La₂Yb (space group I4/mmm); r2SCAN; mean atomic volume 37.0 Å3/atom
EuGaCl₃ (space group Cmcm); r²SCAN+rVV10; computed band-gap energy 0.46 eV
VWP₂ (space group P-3m1); r2SCAN; formation energy per atom -0.67 eV atom⁻¹
2H-LiNbSe₂; r²SCAN+rVV10; formation energy per atom -1.25 eV atom⁻¹
NaScHfO₄ (space group Pmc2₁); r2SCAN; formation energy per atom -3.40 eV atom⁻¹
B1 barium telluride, uniaxially strained by +1.5% along [110]; PBEsol (remark: doubtful); average electron effective mass 0.35 mₑ
AlF3 (space group Cmmm); r2SCAN; bulk elastic modulus 89 GPa; vs measured: AlF3 (R-3c): bulk modulus 53.06 GPa (powder, 295 K, diamond-anvil X-ray diffraction)
B2 MgAg; PBEsol; mean atomic volume 17.7 Å3/atom; vs measured: volume 18.16 Å³/atom (diffraction)
Sr₂CrNbO₆ (space group Fm-3m); r2SCAN; saturation magnetisation μ_0M_s 0.00 T
LaLuSe2S (space group P21/m); r2SCAN; density ρ 6.41 g/cm³; energy relative to the most stable decomposition products 15 meV/atom; cohesive energy 5.57 eV atom⁻¹
Rb₃Sb₂ (space group P4/mbm); r²SCAN+rVV10; net spin moment 0.20 μB/atom
Al₃BS₆ (space group P1); r2SCAN; formation energy per atom -1.00 eV atom⁻¹
CuFeO(PO4) (space group C2/c); r²SCAN+U; stabilization energy of the best altermagnetic state over the best non-altermagnetic state 18.7 meV per magnetic atom; average altermagnetic spin splitting 0.071 eV; maximal altermagnetic spin-splitting energy 0.31 eV
Tl₃CrBrCl₄ (space group C2); r²SCAN+U+rVV10; formation energy per atom -1.15 eV atom⁻¹
K2PbCr2O8 (space group R-3m); r2SCAN; formation energy per atom -1.99 eV atom⁻¹
V₅W₂Re (space group P4/mmm); r2SCAN; bulk elastic modulus 253 GPa
U₂O₃Cl₄ (space group C2/m); r²SCAN+rVV10; energy relative to the most stable decomposition products -21 meV/atom
ThS2 (space group Fm-3m); r2SCAN; mean atomic volume 24.8 Å3/atom; vs measured: ThS2 (Pnma): volume 22.29 Å³/atom (diffraction)
PtPoTe (space group P-3m1); r²SCAN+rVV10; smallest principal plasma frequency 4.22 eV; largest principal value of the plasma frequency tensor 4.63 eV; v_F (rms) 6.76 10⁵ m/s; electron mean free path–resistivity product λρ_0 17.7 10⁻¹⁶ Ω m²; product of bulk resistivity and mean free path along the most favourable axis 17.1 10⁻¹⁶ Ω m²; worst-axis ρλ product 19.0 10⁻¹⁶ Ω m²
LaGaN2 (space group I-42d); r²SCAN+rVV10; density ρ 6.86 g/cm³; energy relative to the most stable decomposition products 146 meV/atom; cohesive energy 5.25 eV atom⁻¹
Ti₂CBr₂ (space group R-3m); r²SCAN+rVV10; density ρ 5.16 g/cm³; energy relative to the most stable decomposition products -52 meV/atom; cohesive energy 5.38 eV atom⁻¹; DOS at the Fermi level 0.24 per eV per atom
SrBiI (space group I4/mmm); r²SCAN+rVV10; net spin moment 0.00 μB/atom
TaVMoP3 (space group P3m1), on the lattice of TaNbMoP3; PBEsol; density of states within about 0.2 eV of the Fermi energy 0.447 states/eV per atom; Drude plasma energy ħω_p averaged over directions 3.208 eV; in-plane Drude plasma frequency 3.296 eV; c-axis Drude plasma frequency 3.026 eV; direction-averaged ρλ 17.92 10⁻¹⁶ Ω m²; ρλ perpendicular to the c-axis 15.92 10⁻¹⁶ Ω m²
MgCoGe (space group P4/nmm); r2SCAN; formation energy per atom -0.21 eV atom⁻¹